{"formula": "Fe5Co3", "sg": "P2/m", "xc": "DFT (r2SCAN)", "E_hull [meV per atom]": 19, "cohesive energy [eV/atom]": 4.85, "density of states at the Fermi energy [per eV per atom]": 0.37, "Sommerfeld constant without mass enhancement [mJ/(mol K²)]": 6.88, "density [g/cm^3]": 8.26}
{"formula": "Ca4Ni10H13", "sg": "P4/nmm", "case": "double counting: fixed, bands: pbesol, kelvin: 600", "xc": "PBEsol+DMFT at 600 K with a fixed double counting", "magnetic-ion share of the DMFT DOS at the gap edge where that share is smaller (0 if gapless or if a wide band sets the gap) [%]": 0.00, "electronic heat capacity coefficient by DMFT [mJ/(mol K²)]": 105}
{"formula": "orthorhombic perovskite rubidium niobate (RbNbO3)", "xc": "DFT (r2SCAN)", "Cv (T = 50 K) [J/(mol K)]": 16.5, "Cv (T = 100 K) [J/(mol K)]": 46.0, "Cv (T = 200 K) [J/(mol K)]": 82.5, "Cv (T = 298 K) [J/(mol K)]": 99.5, "Cv (T = 600 K) [J/(mol K)]": 117.0, "Cv (T = 1000 K) [J/(mol K)]": 121.5}
{"formula": "Ba2LaSbO6", "sg": "C2/m", "xc": "DFT (r2SCAN)", "vibrational contribution to the entropy at 50 K [J/(mol K)]": 30, "vibrational contribution to the entropy at 100 K [J/(mol K)]": 90, "vibrational contribution to the entropy at 200 K [J/(mol K)]": 191, "vibrational contribution to the entropy at 298 K [J/(mol K)]": 269, "vibrational contribution to the entropy at 600 K [J/(mol K)]": 426, "vibrational contribution to the entropy at 1000 K [J/(mol K)]": 549}
{"formula": "Ta3Zn3N", "sg": "Fd-3m", "xc": "DFT (r2SCAN)", "E_hull [meV per atom]": 0.0, "cohesive energy [eV/atom]": 5.27, "density of states at the Fermi energy [per eV per atom]": 0.52, "Sommerfeld constant without mass enhancement [mJ/(mol K²)]": 8.61, "density [g/cm^3]": 12.93, "E_form (SOC) [eV/atom]": -0.553}
{"formula": "TiRuAl2", "sg": "P-6m2", "xc": "PET-OMAD-S (machine-learned potential)", "entropy S at T = 298.15 K [J/(mol K)]": 107.00}
{"formula": "MoNbSe4", "sg": "Pmma", "xc": "PBEsol+DMFT", "γel [mJ/(mol K²)]": 9.600}
{"formula": "Sr10Ca", "sg": "C2/m", "xc": "DFT (r2SCAN)", "E_hull [meV per atom]": 9, "cohesive energy [eV/atom]": 1.82, "density of states at the Fermi energy [per eV per atom]": 0.69, "Sommerfeld constant without mass enhancement [mJ/(mol K²)]": 17.7, "density [g/cm^3]": 2.48}
{"formula": "BaRhPdSn2", "sg": "I-4m2", "xc": "DFT (r2SCAN)", "E_hull [meV per atom]": 42, "cohesive energy [eV/atom]": 4.29, "density of states at the Fermi energy [per eV per atom]": 0.63, "Sommerfeld constant without mass enhancement [mJ/(mol K²)]": 7.40, "density [g/cm^3]": 7.75, "E_form (SOC) [eV/atom]": -0.664}
{"formula": "BaPtGa3", "sg": "I4mm", "xc": "DFT (r2SCAN)", "E_hull [meV per atom]": 8, "cohesive energy [eV/atom]": 3.95, "density of states at the Fermi energy [per eV per atom]": 0.46, "Sommerfeld constant without mass enhancement [mJ/(mol K²)]": 5.35, "density [g/cm^3]": 8.24, "E_form (SOC) [eV/atom]": -0.695}
{"formula": "CaGaP", "sg": "Pnma", "xc": "DFT (r2SCAN)", "E_hull [meV per atom]": 12, "cohesive energy [eV/atom]": 3.71, "density of states at the Fermi energy [per eV per atom]": 0.05, "Sommerfeld constant without mass enhancement [mJ/(mol K²)]": 0.36, "density [g/cm^3]": 3.59}
{"formula": "Mg2TaVO6", "sg": "R3", "xc": "r²SCAN+U", "Cv (T = 50 K) [J/(mol K)]": 16, "Cv (T = 100 K) [J/(mol K)]": 61, "Cv (T = 200 K) [J/(mol K)]": 144, "Cv (T = 298 K) [J/(mol K)]": 187, "Cv (T = 600 K) [J/(mol K)]": 230, "Cv (T = 1000 K) [J/(mol K)]": 242}
{"formula": "amorphous Si42Al23Zr23B12 oxynitride with 44% N", "xc": "r²SCAN+rVV10", "remark": "a learned potential made the glass", "S_vib(300 K) [k_B per atom]": 1.62, "zero-point energy [meV per atom]": 98.3}
{"formula": "SrBiCuS3", "sg": "P21/m", "xc": "DFT (r2SCAN)", "vibrational contribution to the entropy at 50 K [J/(mol K)]": 32.4, "vibrational contribution to the entropy at 100 K [J/(mol K)]": 87.0, "vibrational contribution to the entropy at 200 K [J/(mol K)]": 170.4, "vibrational contribution to the entropy at 298 K [J/(mol K)]": 225.6, "vibrational contribution to the entropy at 600 K [J/(mol K)]": 327.0, "vibrational contribution to the entropy at 1000 K [J/(mol K)]": 403.2}
{"formula": "MgZr4SnC2", "sg": "P-6m2", "xc": "DFT (r2SCAN)", "E_hull [meV per atom]": 45, "cohesive energy [eV/atom]": 6.08, "density of states at the Fermi energy [per eV per atom]": 0.44, "Sommerfeld constant without mass enhancement [mJ/(mol K²)]": 8.32, "density [g/cm^3]": 5.92, "E_form (SOC) [eV/atom]": -0.711}
{"formula": "Ba2FeScO6", "sg": "Fm-3m", "xc": "r²SCAN+U", "vibrational contribution to the entropy at 50 K [J/(mol K)]": 11, "vibrational contribution to the entropy at 100 K [J/(mol K)]": 49, "vibrational contribution to the entropy at 200 K [J/(mol K)]": 138, "vibrational contribution to the entropy at 298 K [J/(mol K)]": 213, "vibrational contribution to the entropy at 600 K [J/(mol K)]": 369, "vibrational contribution to the entropy at 1000 K [J/(mol K)]": 492}
{"formula": "ScPdGa", "sg": "P-62m", "xc": "PBEsol+DMFT", "γel [mJ/(mol K²)]": 5.523}
{"formula": "Pt5Ag3", "sg": "Amm2", "xc": "DFT (r2SCAN)", "E_hull [meV per atom]": 26, "cohesive energy [eV/atom]": 4.66, "density of states at the Fermi energy [per eV per atom]": 0.84, "Sommerfeld constant without mass enhancement [mJ/(mol K²)]": 15.92, "density [g/cm^3]": 16.99, "E_form (SOC) [eV/atom]": -0.024}
{"formula": "CaRh2Ga5", "sg": "Immm", "xc": "DFT (r2SCAN)", "E_hull [meV per atom]": 80, "cohesive energy [eV/atom]": 3.98, "density of states at the Fermi energy [per eV per atom]": 0.37, "Sommerfeld constant without mass enhancement [mJ/(mol K²)]": 7.04, "density [g/cm^3]": 6.99}
{"formula": "α-calcium metal (Ca)", "xc": "DFT (r2SCAN)", "mean atomic volume Vat (T = 300 K) [Å^3/atom]": 43.93, "density at 300 K [g/cm^3]": 1.52, "B_static [GPa]": 18, "bulk modulus (0 K) [GPa]": 18, "bulk modulus (300 K) [GPa]": 17, "Cp at 300 K [J/(mol K)]": 25.5, "experiment": "volume 43.93 Å³/atom (298 K, diffraction), density 1.53 g/cm³ (fcc, 293 K), bulk modulus 17.2 GPa (fcc, 298 K, annealed), heat capacity 6.26 cal/(mol K) (α, 298.15 K)"}
{"formula": "SrSc4Au5", "sg": "P4/mmm", "xc": "DFT (r2SCAN)", "E_hull [meV per atom]": 29, "cohesive energy [eV/atom]": 4.33, "density of states at the Fermi energy [per eV per atom]": 0.59, "Sommerfeld constant without mass enhancement [mJ/(mol K²)]": 13.9, "density [g/cm^3]": 10.03, "E_form (SOC) [eV/atom]": -0.855}
{"formula": "Ca3CuAg2", "sg": "Pnma", "xc": "DFT (r2SCAN)", "E_hull [meV per atom]": 17, "cohesive energy [eV/atom]": 2.87, "density of states at the Fermi energy [per eV per atom]": 0.38, "Sommerfeld constant without mass enhancement [mJ/(mol K²)]": 5.46, "density [g/cm^3]": 4.24}
{"formula": "La4AuO7", "sg": "C2/m", "xc": "DFT (r2SCAN)", "E_hull [meV per atom]": 56, "cohesive energy [eV/atom]": 6.35, "density of states at the Fermi energy [per eV per atom]": 0.04, "Sommerfeld constant without mass enhancement [mJ/(mol K²)]": 1.1, "density [g/cm^3]": 7.53, "E_form (SOC) [eV/atom]": -3.102}
{"formula": "Mn6AlGe", "sg": "P4/mmm", "xc": "DFT (r2SCAN)", "E_hull [meV per atom]": 27, "cohesive energy [eV/atom]": 3.50, "density of states at the Fermi energy [per eV per atom]": 0.48, "Sommerfeld constant without mass enhancement [mJ/(mol K²)]": 9.04, "density [g/cm^3]": 6.56}